PET-OMAD-S (machine-learned potential) run on wurtzite InN [P63mc], at 6 GPa finished: shear modulus (Hill average) = 47.36 GPa, Young's modulus (Hill average) = 129.4 GPa, elastic constant C11 = 232.1 GPa, elastic constant C12 = 140.5 GPa, elastic constant C13 = 115.9 GPa, elastic constant C33 = 236.1 GPa; vs experiment: InN (P63mc): C11 225 GPa (film, grazing-incidence inelastic x-ray scattering), C13 108 GPa (film, grazing-incidence inelastic x-ray scattering), C33 265 GPa (film, grazing-incidence inelastic x-ray scattering); InN (P63mc) at ambient pressure: C12 104 GPa (298 K)
PET-OMat-S (machine-learned potential) run on intermetallic ReAl₂ [P6₃/mmc, hexagonal] finished: shear modulus (Hill average) = 56.04 GPa, Young's modulus (Hill average) = 146.7 GPa, elastic constant C11 = 141.1 GPa, elastic constant C12 = 101.7 GPa, elastic constant C13 = 128.8 GPa, elastic constant C33 = 212.6 GPa
PET-OMAD-S (machine-learned potential) run on 4H diamond (C) [P6₃/mmc, hexagonal] finished: shear modulus (Hill average) = 482.9 GPa, Young's modulus (Hill average) = 1052 GPa, elastic constant C11 = 1100 GPa, elastic constant C12 = 128.3 GPa, elastic constant C13 = 42.87 GPa, elastic constant C33 = 1210 GPa; vs experiment: C (diamond, Fd-3m): shear modulus 535.7 GPa, Young's modulus 1200 GPa (natural diamond)
PET-OMAD-S (machine-learned potential) run on Cd₂STe [P4̄m2, tetragonal] finished: shear modulus (Hill average) = 14.54 GPa, Young's modulus (Hill average) = 39.65 GPa, elastic constant C11 = 75.80 GPa, elastic constant C12 = 28.83 GPa, elastic constant C13 = 40.97 GPa, elastic constant C33 = 61.16 GPa
SevenNet-l3i5 (machine-learned potential) run on titanium tantalum aluminum carbide TiTa₃Al₂C₂ [P3m1, trigonal] finished: shear modulus (Hill average) = 72.15 GPa, Young's modulus (Hill average) = 189.4 GPa, elastic constant C11 = 252.7 GPa, elastic constant C12 = 121.2 GPa, elastic constant C13 = 122.4 GPa, elastic constant C33 = 279.7 GPa
DFT-PBEsol run on cubic BP, under an applied pressure of 10 GPa finished: shear modulus (Hill average) = 175.0 GPa, Young's modulus (Hill average) = 409.1 GPa, elastic constant C11 = 390.0 GPa, elastic constant C12 = 113.8 GPa, elastic constant C44 = 205.0 GPa; vs experiment: BP (F-43m) at ambient pressure: shear modulus 136 GPa, Young's modulus 324 GPa, C11 354 GPa (single crystal, picosecond interferometry at room temperature), C12 83 GPa (single crystal, picosecond interferometry at room temperature), C44 160 GPa (293 K)
DFT-PBEsol run on KLi3F4 [Pm-3m] finished: shear modulus (Hill average) = 29.53 GPa, Young's modulus (Hill average) = 74.13 GPa, highest zone-centre vibration of the computed cell = 482.1 cm⁻¹, Poisson's ratio (Hill average) = 0.255, longitudinal speed of sound in a polycrystal = 6.240 km/s, transverse speed of sound in a polycrystal = 3.578 km/s
DFT-PBEsol run on intermetallic TaTiCo₆ [P6̄m2, hexagonal] finished: shear modulus (Hill average) = 123.8 GPa, Young's modulus (Hill average) = 319.8 GPa, elastic constant C11 = 421.3 GPa, elastic constant C12 = 187.9 GPa, elastic constant C13 = 151.2 GPa, elastic constant C33 = 486.6 GPa
DFT-PBEsol run on Pb [Fm3̄m, cubic] finished: shear modulus (Hill average) = 12.13 GPa, Young's modulus (Hill average) = 33.49 GPa, elastic constant C11 = 54.68 GPa, elastic constant C12 = 42.77 GPa, elastic constant C44 = 19.45 GPa, Poisson's ratio (Hill average) = 0.381; vs experiment: shear modulus 5.4 GPa (approximate), Young's modulus 16 GPa (fcc, 298 K), C11 46.6 GPa (fcc), C12 41.4 GPa (single crystal, 298 K), C44 14.9 GPa (single crystal, 298 K, adiabatic), Poisson's ratio 0.44 (cast)
DFT-PBEsol run on AlB2-type NbB2 [P6/mmm] finished: shear modulus (Hill average) = 225.3 GPa, Young's modulus (Hill average) = 541.6 GPa, elastic constant C11 = 631.0 GPa, elastic constant C12 = 113.8 GPa, elastic constant C13 = 193.5 GPa, elastic constant C33 = 469.2 GPa; vs experiment: Young's modulus 637 GPa (ε, AlB2 type)
DFT-PBEsol run on scandium indium nitride ScInN₂ [P4/mmm, tetragonal] finished: shear modulus (Hill average) = 120.8 GPa, Young's modulus (Hill average) = 300.3 GPa, elastic constant C11 = 382.1 GPa, elastic constant C12 = 83.31 GPa, elastic constant C13 = 127.2 GPa
DFT-PBEsol run on antifluorite Li₂O finished: shear modulus (Hill average) = 71.43 GPa, Young's modulus (Hill average) = 167.2 GPa, elastic constant C11 = 209.4 GPa, elastic constant C12 = 22.14 GPa, elastic constant C44 = 59.54 GPa, Poisson's ratio (Hill average) = 0.170; vs experiment: Young's modulus 140 GPa (ceramic), C11 202 GPa (300 K, inelastic neutron scattering), C12 21.5 GPa (300 K, inelastic neutron scattering), C44 59 GPa (300 K, inelastic neutron scattering)